Laboratory data

Task: give the experimental result for Al6B5O15F3 (P63/m, Z = 2, diffraction).
Answer: volume of the unit cell 518.3 Å³